First-principles data

* rhombohedral CsMn2PuCl8 in R-3, #148: r²SCAN+U+rVV10 distance to the convex hull 94 meV/atom, mass per unit volume 3.72 g cm⁻³, formation energy with SOC -1.940 eV/atom
* rhombohedral CaLaPS in R3m, #160: r²SCAN+rVV10 and r²SCAN strongest infrared line wavenumber 229 1/cm, intensity of the strongest IR band 1064 km/mol, total infrared absorption intensity 2711 km/mol, wavenumber of the highest-lying longitudinal polar phonon 324 1/cm
* tetragonal LaScCu2O2Te2 in P4mm, #99, lattice parameters set to YScCu2O2Te2 values: r2SCAN lowest zone-centre optic mode frequency (negative when imaginary) 53.33 1/cm
* LaYIr2Zn in Pmmn, at 4.5 GPa: r2SCAN a-axis length 5.836 Å, cell parameter along the b axis 8.346 Å, unit-cell parameter c 8.324 Å, mass per unit volume 11.10 g cm⁻³, average nearest-neighbor distance ⟨d_NN⟩ 2.702 Å, d_min(Ir–first shell) 2.528 Å
* monoclinic KCoPO4·H2O in Pc, #7: r²SCAN+U n-type DOS effective mass 38 m₀, effective conduction band density of states (300 K) 5.9e+21 cm⁻³, energy offset of the next same-spin conduction band 0.00 eV, hole mass 7.7 m₀, valence band DOS mass 7.1 m₀, N_V (300 K) 4.7e+20 cm⁻³
* wurtzite zinc oxide in P6_3mc, #186, silicon–tin defect pair (Si_Zn–Sn_Zn): HSE06 metastable transition level ε(3+/2+) measured from the VBM 1.25 eV, metastable transition level ε(3+/2+) measured down from the CBM 1.28 eV
* C9H3Cl2NO2S in C2/c: PET-OMAD-S+D3(BJ) (machine-learned potential) volume 13 Å3/atom; vs lab value: volume 13.11 Å³/atom (120 K, diffraction)
* Na2NiFeF7 weberite: r²SCAN+U opposite-spin valence band edge below the VBM 0.17 eV, energy separation between the spin-up and spin-down conduction band minima 2.32 eV
* SrGaTaSe5 in C2/c: MACE-MPA-0 (machine-learned potential) volume 27 Å3/atom
* tetragonal Ba2ScHO3 in P4/nmm, #129: r2SCAN average volume of barium atoms by Bader partitioning 25.4 Å^3, average volume of scandium atoms by Bader partitioning 8.7 Å^3, average volume of oxygen atoms by Bader partitioning 14.8 Å^3, average volume of hydrogen atoms by Bader partitioning 15.6 Å^3
* β-Si3N4 in P63/m, P on Si's site: HSE06 (remark: some electrons of P_Si(-3) may be the host's own) total magnetisation (charge state -3) 0 Bohr magnetons
* YPd3Cu8 in P3m1: r2SCAN average volume of yttrium atoms by Bader partitioning 13.3 Å^3, average volume of palladium atoms by Bader partitioning 17.4 Å^3, average volume of copper atoms by Bader partitioning 12.1 Å^3
* orthorhombic CsLuCdTe3 in Cmcm, #63, holes: r²SCAN with spin–orbit coupling Seebeck coefficient at 600 K and a carrier concentration of 1e+18 cm⁻³ 522 μV K⁻¹, Seebeck coefficient at 600 K and a carrier concentration of 1e+19 cm⁻³ 327 μV K⁻¹, Seebeck coefficient at 600 K and a carrier concentration of 1e+20 cm⁻³ 153 μV K⁻¹, Seebeck coefficient at 600 K and a carrier concentration of 1e+21 cm⁻³ 41 μV K⁻¹
* cubic MgRu2Sb in Fm-3m, #225: PBEsol total magnetic moment per atom 0.0 μB per atom
* orthorhombic ordered K0.5Na2.5VOS3 in Pna2_1, #33: PBEsol volume 22 Å3/atom
* trigonal yttrium chloride in P-31c, #163: r²SCAN+rVV10 effective mass of electrons 2.60 m₀
* orthorhombic La3YC8 in Immm, #71: r2SCAN La–neighbour distance averaged over the 10 closest atoms 2.796 Å
* hexagonal Os4BeB7 in P6_3mc, #186, spin-unpolarized: r2SCAN formation energy -0.2 eV/atom
* rhombohedral K4NaNp3O8 in R-3m, #166: r²SCAN+U current spin polarisation P 100 %
* Mg5InSn4 in P4/mmm: r2SCAN spectral width of the indefinite-permittivity range 0.00 eV, mean interband ε″ (800–2500 nm) 12
* trigonal SrCuO6I in P312, #149: r2SCAN theoretical energy gap 1.2 eV
* Ca4Sb2O(001)/CaCl2(010) interface, coincidence cell 4: r²SCAN+rVV10 work of separation 0.425 J/m2, shortest nearest-neighbour distance across the interface 2.68 Å, interface dipole potential -0.345 eV
* BeGeP2 in I-42d, (110) surface: band alignment in G0W0 (on r²SCAN's bands) surface one-shot GW electron affinity at the most stable facet 4.45 eV
* tetragonal YbGaAlSe2S2 in P4, #75: a fit to the RPA's screening (on r²SCAN's bands) range-separation parameter μ 1.24 Å⁻¹